Calculated properties

Crystal  Symmetry  Case  Method  Remark  Result  measured
tetragonal TaV5Mo4  #123  -  r2SCAN  -  volume-specific absorption cross-section σ_abs/V of a small sphere in H₂O (400–700 nm) 10 μm²/μm³; volume-specific absorption cross-section σ_abs/V of a small sphere in H₂O (700–1350 nm) 4.2 μm²/μm³  -
VPt  P4/mmm  +3% biaxial strain in the (100) plane  r2SCAN  -  wavenumber of the lowest-lying optical phonon at the Brillouin zone centre (negative if imaginary) 140.8 cm⁻¹  -
trigonal Cs3Sb2Br9  #164  -  B3LYP  -  length of lattice vector a 8.329 angstrom; cell parameter along the c axis 10.091 angstrom  a = 7.902, c = 9.712 Å (layered vacancy-ordered perovskite, 300 K, powder XRD)
KBePO4  Pna21  holes  HSE06 + SOC  -  thermopower at 900 K for a doping level of 1e+18 cm⁻³ 803 μV K⁻¹; thermopower at 900 K for a doping level of 1e+19 cm⁻³ 604 μV K⁻¹; thermopower at 900 K for a doping level of 1e+20 cm⁻³ 406 μV K⁻¹; thermopower at 900 K for a doping level of 1e+21 cm⁻³ 213 μV K⁻¹  -
tetragonal In2MoO6  #136  Mo self-interstitial (Mo_i)  r2SCAN with HSE06 band edges  further charges may be stable  (6+/5+) transition level above the valence band 1.59 eV; (6+/5+) transition level below the conduction band 0.72 eV  -
trigonal Cs3Rb2KAs2  #156  -  r2SCAN+rVV10 shifted to the HSE06 gap  -  calculated absorption onset energy minus bandgap 0.36 eV; direct absorption onset at α = 10 μm⁻¹ 1.51 eV; direct optical absorption coefficient α at λ = 589 nm 23 per μm; maximum theoretical PV efficiency for a 0.5-micrometer-thick absorber (direct absorption only) 10.4 %  -
orthorhombic CsKCdPb  #40  substitutional Ba on the K site (Ba_K), 25% Ba  PBEsol  doubtful  total spin magnetic moment of the cell 0.397 Bohr magnetons; maximum local spin moment 0.031 Bohr magnetons  -
monoclinic VAuGa  #12  -  r2SCAN  -  vanadium 3d density of states at the Fermi energy per eV per vanadium atom 0.51; gold 5d density of states at the Fermi energy per eV per gold atom 0.072; gallium 4s density of states at the Fermi energy per eV per gallium atom 0.043; gallium 4p density of states at the Fermi energy per eV per gallium atom 0.23  -